Q: What does GGA-PBEsol give for LaFeSi3 (space group I4mm)?
A: The C33 is 218.8 GPa, the C44 is 75.35 GPa, the polycrystalline Poisson's ratio ν (Hill average) is 0.245, the isotropic aggregate V_P is 6.318 km s⁻¹, the transverse acoustic velocity v_T in polycrystalline form is 3.669 km s⁻¹ and the Θ_D (elastic) is 475.6 K.

Task: estimate the r²SCAN result for TaW6Ru (space group P4/mmm).
Answer: C33 476.9 GPa, C44 133.3 GPa, polycrystalline Poisson's ratio ν (Hill average) 0.310, isotropic aggregate V_P 5.139 km s⁻¹, transverse acoustic velocity v_T in polycrystalline form 2.697 km s⁻¹ and Θ_D (elastic) 357.4 K

Task: estimate the r²SCAN+D3(BJ) result for CH4N2Se (space group P4/nmm).
Answer: C33 59.06 GPa, C44 7.35 GPa and polycrystalline Poisson's ratio ν (Hill average) 0.317

Task: estimate the GGA-PBEsol result for Ta4AlW5 (space group P4/mmm).
Answer: C33 414.4 GPa, C44 77.30 GPa, polycrystalline Poisson's ratio ν (Hill average) 0.340, isotropic aggregate V_P 4.677 km s⁻¹, transverse acoustic velocity v_T in polycrystalline form 2.301 km s⁻¹ and Θ_D (elastic) 303.6 K

Task: estimate the r²SCAN result for Ba2ZrO4 (space group I4/mmm) (constrained to the Ba2AlO4 lattice).
Answer: C33 334.3 GPa, C44 26.25 GPa and polycrystalline Poisson's ratio ν (Hill average) 0.364

Q: What does vdW-DF-cx give for cubic barium zirconium oxide?
A: The C33 is 323 GPa, the C44 is 86.7 GPa and the C66 is 86.7 GPa.

Task: estimate the GGA-PBEsol result for TaNb2WC4 (space group R3m) (constrained to the ZrNb2WC4 lattice).
Answer: C33 514.8 GPa, C44 231.5 GPa, polycrystalline Poisson's ratio ν (Hill average) 0.227, isotropic aggregate V_P 7.095 km s⁻¹, transverse acoustic velocity v_T in polycrystalline form 4.218 km s⁻¹ and Θ_D (elastic) 622.2 K

In the lab, TiC (Fm-3m) shows a C44 of 175 GPa.
Task: estimate the vdW-DF2 result for rock-salt TiC (space group Fm-3m).
Answer: C33 440 GPa, C44 163 GPa and C66 163 GPa